{"formula": "Sc2RuHg3", "sg": "P4/mmm", "xc": "r2SCAN", "density [g/cm³]": 10.78, "cohesive energy [eV/atom]": 3.02, "states at Fermi level [per eV per atom]": 0.39}
{"formula": "ZrSiO4", "sg": "I41/amd", "xc": "GLLB-SC", "hole mass (harmonic mean over directions) [m_e]": 1.959}
{"formula": "Li2Cu2SiS4", "sg": "Pnma", "xc": "r2SCAN+rVV10", "volume [Å³ per atom]": 16.8}
{"formula": "berndtite (SnS₂)", "sg": "P-3m1", "case": "(0001) plane strained biaxially by -3%, remaining dimensions unchanged", "xc": "PBE+D3(BJ)", "hole mass (harmonic mean over directions) [m_e]": 0.511, "energy relative to the unstrained cell [meV/atom]": 22.76, "mean in-plane stress, positive in tension [GPa]": -5.551}
{"formula": "Al₂PAs", "sg": "R3m", "case": "P_Al⁰ (next to 3 As and 1 P), 64-atom supercell", "xc": "PBE", "mean outward shift of the defect site's first shell of neighbours [Å]": 0.058, "largest shift of a host atom [Å]": 0.121}
{"formula": "RuPtAgGa", "sg": "F-43m", "xc": "PBEsol", "bulk modulus [GPa]": 208}
{"formula": "CaCO₃", "sg": "P1", "xc": "r2SCAN", "net moment [μB per atom]": 0.00}
{"formula": "Ti₂RuAl", "sg": "P3m1", "xc": "PET-MAD-S 1.6 (machine-learned potential)", "lowest optical phonon at the zone centre (negative if imaginary) [cm⁻¹]": 107.0}
{"formula": "Cu₃NbSe₄", "sg": "I-42m", "xc": "vdW-DF-cx", "net moment [μB per atom]": 0.00}
{"formula": "Cr2PAs", "sg": "Pmn21", "case": "+3% uniaxial strain along [010], other dimensions held", "xc": "LDA", "theoretical band gap [eV]": 0.00}
{"formula": "NaSnTe", "sg": "P-3m1", "xc": "vdW-DF3-opt2", "volume [Å³ per atom]": 37.5}
{"formula": "ZrPtP", "sg": "P-6m2", "case": "wavelength: 633, thickness: 10", "xc": "PBEsol", "least plasma energy over polarisations [eV]": 3.92, "ratio of the second-greatest to the greatest of the three principal plasma energies": 0.68, "reflectance at 633 nm [%]": 48, "plasmonic quality −ε1/ε2 at 633 nm": 0.00, "lightness L*": 74, "redness a*": 2}
{"formula": "SnAs₂S", "sg": "Pmn2₁", "xc": "HSE06", "theoretical band gap [eV]": 0.11}
{"formula": "TaTe₂", "sg": "Cm", "xc": "r2SCAN+rVV10", "net moment [μB per atom]": 0.11}
{"formula": "Cu3TaTe4", "sg": "P-43m", "xc": "r2SCAN+D3", "density [g/cm³]": 7.15, "energy above competing phases [meV/atom]": -71}
{"formula": "B1 NaF", "lab value": "bulk modulus = 46.4 GPa (villiaumite, static compression)", "xc": "PBEsol", "bulk modulus [GPa]": 50}
{"formula": "Sc₃Pd₄", "sg": "R-3", "xc": "r2SCAN", "density [g/cm³]": 7.63, "energy above competing phases [meV/atom]": -5, "cohesive energy [eV/atom]": 4.99, "states at Fermi level [per eV per atom]": 0.48}
{"formula": "Pd₅AgP", "sg": "P4/mmm", "xc": "r2SCAN+rVV10", "energy of formation [eV per atom]": -0.32}
{"formula": "Na₂GeTeO₆", "sg": "R3", "xc": "a fit to the RPA's screening (on r2SCAN's bands)", "inverse range of the screening [Å⁻¹]": 1.40}
{"formula": "NaGdHgO3", "sg": "P21/m", "xc": "r2SCAN", "bulk modulus [GPa]": 50}
{"formula": "Cs₂PbZnF₆", "sg": "Fm-3m", "xc": "PBE", "net moment [μB per atom]": 0.00}
{"formula": "AcGaGe", "sg": "Imma", "case": "(011) face", "xc": "r2SCAN", "work function [eV]": 2.19}
{"formula": "KSi₂P₃", "sg": "P-4m2", "xc": "time-dependent LDA", "main peak of electron energy loss by TDDFT [eV]": 17.1}
{"formula": "InP", "case": "external pressure of 8 GPa", "lab value": "InP (F-43m) at ambient pressure: volume = 25.41 Å³/atom (diffraction)", "xc": "PBE", "volume [Å³ per atom]": 23.8}
{"formula": "PdCuSnBi", "sg": "P3m1", "xc": "AM05", "density of states within about 0.4 eV of the Fermi level [states/eV per atom]": 0.405}
{"formula": "KCuThSe₃", "sg": "Cmcm", "xc": "HSE06", "theoretical least direct gap [eV]": 2.58}
{"formula": "AlCrSe₃", "sg": "Pnma", "xc": "PBE", "density [g/cm³]": 4.31, "energy above competing phases [meV/atom]": -20, "cohesive energy [eV/atom]": 3.80}
{"formula": "TiCu2Pt", "sg": "Fm-3m", "xc": "PET-OMAD-S (machine-learned potential)", "volume [Å³ per atom]": 13.2}
{"formula": "RuO₂", "sg": "P4₂/mnm", "case": "(001) plane strained biaxially by +3%, remaining dimensions unchanged", "xc": "GFN1-xTB (tight binding)", "energy relative to the unstrained cell [meV/atom]": 22.01, "mean in-plane stress, positive in tension [GPa]": 9.830}
{"formula": "NaLi₃(SO₄)₂", "sg": "P2₁", "xc": "r2SCAN", "energy of formation [eV per atom]": -2.01}
{"formula": "CsCu₃Se₂", "sg": "C2/m", "xc": "r2SCAN", "density [g/cm³]": 6.15, "energy above competing phases [meV/atom]": 29, "cohesive energy [eV/atom]": 3.42}
{"formula": "LuPb2", "sg": "I4/mmm", "xc": "r2SCAN+rVV10", "net moment [μB per atom]": 0.00}